formula & symmetry & case & method & remark & result & expt. \\
\hline
AgSn2(PO4)3 & R-3 & - & HSE06 & - & calculated least direct gap 4.54 eV; calculated band gap with spin-orbit coupling 4.45 eV; calculated least direct gap with spin-orbit coupling 4.45 eV & - \\
arsenic & I213 & - & HSE06 & - & calculated least direct gap 1.83 eV & As (black arsenic, Cmce): band gap 0.3 eV (direct, bulk) \\
Mn1 O4 Tb1 & I41/amd & - & HSE06 & 4f levels left out & calculated least direct gap 3.27 eV & - \\
As1 Au1 Cl6 Fr2 & Fm-3m & - & r²SCAN+rVV10 & - & calculated least direct gap 1.60 eV; calculated band gap with spin-orbit coupling 0.13 eV; calculated least direct gap with spin-orbit coupling 1.49 eV & - \\
Mg1 O2 V1 & R-3m & - & HSEsol & - & calculated least direct gap 3.49 eV; density 4.78 g/cm³ & - \\
ZrV2F8 & C2/m & - & HSE06 & - & calculated least direct gap 3.10 eV & - \\
Br4 Cs2 O2 Pu1 & P21/c & - & r²SCAN+rVV10 & - & calculated least direct gap 1.22 eV; calculated band gap with spin-orbit coupling 1.12 eV & - \\
lanthanum oxysulfide & P63/mmc & - & HSE06 & - & calculated least direct gap 4.04 eV; calculated band gap with spin-orbit coupling 3.86 eV & - \\
MgCoMnGeO6 & R3 & - & HSE06 & - & calculated least direct gap 3.40 eV; density 5.26 g/cm³; energy above competing phases 21 meV/atom & - \\
In2ZrSe3 & P21/m & - & HSE06 & - & calculated least direct gap 0.49 eV & - \\
K1 La1 O4 Si1 & Pnma & - & HSE06 & - & calculated least direct gap 6.48 eV & - \\
chalcopyrite magnesium germanium arsenide & - & - & HSEsol & - & calculated least direct gap 1.58 eV; calculated band gap with spin-orbit coupling 1.51 eV; density 4.24 g/cm³; energy above competing phases 12 meV/atom & - \\
rippite (KNbSi2O7) & - & - & HSE06 & - & calculated least direct gap 5.31 eV; calculated band gap with spin-orbit coupling 5.27 eV & - \\
powellite (calcium molybdate) & - & based on the r2SCAN crystal structure & LC-ωPBE & - & calculated least direct gap 10.46 eV & band gap 3.79 eV (tetragonal scheelite, powder, UV-vis diffuse reflectance) \\
O6 Sb1 Sc1 Ti1 & P-31c & - & r2SCAN & - & calculated least direct gap 3.33 eV; calculated band gap with spin-orbit coupling 3.19 eV & - \\
Ga1 Ni1 O4 Zn1 & C2/c & - & r²SCAN+U & - & calculated least direct gap 0.70 eV & - \\
Br4 K2 Te1 & I4/mmm & - & HSE06 & - & calculated least direct gap 2.69 eV & - \\
Cu1 O3 P1 & C2/m & - & HSE06 & - & calculated least direct gap 3.15 eV; calculated band gap with spin-orbit coupling 3.06 eV & - \\
thorium tellurite & P21/c & - & HSE06 & - & calculated least direct gap 5.06 eV; calculated band gap with spin-orbit coupling 4.97 eV & - \\
Cm6WO12 & R-3 & - & HSE06 & - & calculated least direct gap 3.45 eV; calculated band gap with spin-orbit coupling 2.87 eV & - \\
Rb2CdSnTe4 & I-42m & - & HSE06 & - & calculated least direct gap 1.83 eV; calculated band gap with spin-orbit coupling 1.27 eV; calculated least direct gap with spin-orbit coupling 1.78 eV & - \\
olivine-type CaYGaO4 & Pnma & - & HSE06 & - & calculated least direct gap 5.38 eV; density 4.44 g/cm³; energy above competing phases -21 meV/atom & - \\
C11H16Cl4 & P21 & - & HSE06 & - & calculated least direct gap 4.79 eV; calculated band gap with spin-orbit coupling 4.78 eV & - \\
CH7ClCuN2O6 & Pnma & - & r²SCAN+rVV10 & - & calculated least direct gap 1.93 eV & - \\
SnNb2O6 & C2/c & - & PBE0 & - & calculated least direct gap 3.50 eV & - \\
calcium neptunate & C2/m & - & HSE06 & - & calculated least direct gap 2.64 eV; calculated band gap with spin-orbit coupling 2.27 eV & - \\
Bi2 Cl1 Dy1 O4 & P4/mmm & - & HSE06 & 4f levels left out & calculated least direct gap 2.77 eV; calculated band gap with spin-orbit coupling 2.25 eV; calculated least direct gap with spin-orbit coupling 2.62 eV & - \\
B1 Ba1 F1 O3 Zn1 & P-6 & - & HSE06 & - & calculated least direct gap 6.10 eV; calculated band gap with spin-orbit coupling 5.46 eV & optical gap 5.56 eV (UV cut-off) \\
Bi1 Gd3 O14 Pb4 & R-3m & - & r2SCAN & - & calculated least direct gap 1.78 eV; calculated band gap with spin-orbit coupling 1.72 eV & - \\
Bi2 Ge1 Se4 & R-3m & - & HSE06 & - & calculated least direct gap 0.90 eV; calculated band gap with spin-orbit coupling 0.38 eV & - \\
Ac1 Na1 Sr2 Te4 & P2/m & - & HSE06 & - & calculated least direct gap 1.83 eV; calculated band gap with spin-orbit coupling 1.56 eV; calculated least direct gap with spin-orbit coupling 1.56 eV & - \\
rhombohedral alite (tricalcium silicate) & - & - & HSE06 & - & calculated least direct gap 4.82 eV & - \\